First-principles data

Within DFT (PBEsol), ScAlN2 (P-4m2) (+1.5% biaxial strain in the (100) plane) is found to have a wavenumber of the lowest-lying optical phonon at the Brillouin zone centre (negative if imaginary) of 261.0 1/cm, a Tr(κL)/3 at room temperature of 77.03 W/(m K), a lattice contribution to the thermal conductivity normal to the c axis at room temperature of 88.48 W/(m K), a c-axis lattice thermal conductivity at room temperature of 54.12 W/(m K) and an isotopically pure lattice thermal conductivity κ_pure at room temperature, averaged over x, y and z of 77.08 W/(m K).
cubic perovskite potassium trifluoromagnesate (at 3 GPa) was studied in DFT (PBEsol), where its wavenumber of the lowest-lying optical phonon at the Brillouin zone centre (negative if imaginary) equals 162.3 1/cm, its Tr(κL)/3 at room temperature equals 7.428 W/(m K) and its isotopically pure lattice thermal conductivity κ_pure at room temperature, averaged over x, y and z equals 7.502 W/(m K). As measured, KMgF3 (Pm-3m) at ambient pressure has a thermal conductivity of 10 W/(m K) (295 K).
Within DFT-LDA, CsCl-type LaZn (Pm3̄m) (-3% biaxial strain in the (111) plane) is found to have a wavenumber of the lowest-lying optical phonon at the Brillouin zone centre (negative if imaginary) of 107.8 1/cm.
Within DFT-LDA, rock salt NaCl (Fm3̄m) (-0.75% biaxial strain in the (001) plane) is found to have a wavenumber of the lowest-lying optical phonon at the Brillouin zone centre (negative if imaginary) of 189.7 1/cm.
AgCu₂Sn (P6̄m2) was studied in DFT (PBEsol), where its wavenumber of the lowest-lying optical phonon at the Brillouin zone centre (negative if imaginary) equals 85.60 1/cm.
Ge (germanium) (Ia3̄) (at 3 GPa) was studied in Tersoff (force field), where its wavenumber of the lowest-lying optical phonon at the Brillouin zone centre (negative if imaginary) equals 112.2 1/cm.
Within DFT (PBEsol), ordered Rb₀.₅K₁.₅Se (P6/mmm) is found to have a wavenumber of the lowest-lying optical phonon at the Brillouin zone centre (negative if imaginary) of -49.64 1/cm.
AlCuTiW (F4̄3m) was studied in r2SCAN meta-GGA, where its wavenumber of the lowest-lying optical phonon at the Brillouin zone centre (negative if imaginary) equals 164.9 1/cm, its electron-phonon mass enhancement parameter λ equals 0.277 and its average distance an electron travels between collisions at room temperature equals 3.692 nm.
Within r2SCAN meta-GGA, rock salt zirconium(III) nitride (-3% biaxial strain in the (001) plane, other dimensions held) is found to have a wavenumber of the lowest-lying optical phonon at the Brillouin zone centre (negative if imaginary) of 489.3 1/cm, a phonon contribution to the basal-plane electrical resistivity at room temperature of 10.34 μΩ-cm, a c-axis electron-phonon resistivity at room temperature of 14.74 μΩ-cm, an electron-phonon mass enhancement parameter λ of 0.779 and an average distance an electron travels between collisions at room temperature of 5.863 nm. Experiment gives unstrained ZrN (Fm-3m) an electron–phonon coupling constant of 0.627 (by McMillan's formula from the critical temperature). Experiment gives unstrained ZrN (NaCl type, Fm-3m) a resistivity of 13.6 μΩ cm (298 K). Experiment gives unstrained ZrN (fcc, Fm-3m) a resistivity of 21 μΩ cm.
Within DFT (PBEsol), wurtzite InN (P63mc) (-3.6% biaxial strain in the (11-20) plane) is found to have a wavenumber of the lowest-lying optical phonon at the Brillouin zone centre (negative if imaginary) of 80.30 1/cm.
TiBr₂ (titanium(II) bromide) (Fm3̄m) was studied in CHGNet 0.3.0 (machine-learned potential), where its wavenumber of the lowest-lying optical phonon at the Brillouin zone centre (negative if imaginary) equals 99.61 1/cm.
Within PET-MAD-S 1.6 (machine-learned potential), white tin (elemental tin) (at 4.5 GPa) is found to have a wavenumber of the lowest-lying optical phonon at the Brillouin zone centre (negative if imaginary) of 39.61 1/cm.
Within DFT (PBEsol), TiTaW2 (P4mm) is found to have a wavenumber of the lowest-lying optical phonon at the Brillouin zone centre (negative if imaginary) of 110.8 1/cm, a phonon contribution to the basal-plane electrical resistivity at room temperature of 15.43 μΩ-cm, a c-axis electron-phonon resistivity at room temperature of 21.43 μΩ-cm, an electron-phonon mass enhancement parameter λ of 0.745 and an average distance an electron travels between collisions at room temperature of 4.034 nm.
LiGa (Fd-3m) (-3% biaxial strain in the (001) plane) was studied in DFT (PBE), where its wavenumber of the lowest-lying optical phonon at the Brillouin zone centre (negative if imaginary) equals 164.0 1/cm.
defect chalcopyrite Al₂HgSe₄ was studied in DFT (PBEsol), where its wavenumber of the lowest-lying optical phonon at the Brillouin zone centre (negative if imaginary) equals 50.05 1/cm, its Tr(κL)/3 at room temperature equals 2.343 W/(m K), its lattice contribution to the thermal conductivity normal to the c axis at room temperature equals 2.363 W/(m K), its c-axis lattice thermal conductivity at room temperature equals 2.302 W/(m K) and its isotopically pure lattice thermal conductivity κ_pure at room temperature, averaged over x, y and z equals 2.364 W/(m K).
B11 ZrAg (P4/nmm) was studied in DFT (PBEsol), where its wavenumber of the lowest-lying optical phonon at the Brillouin zone centre (negative if imaginary) equals 128.8 1/cm.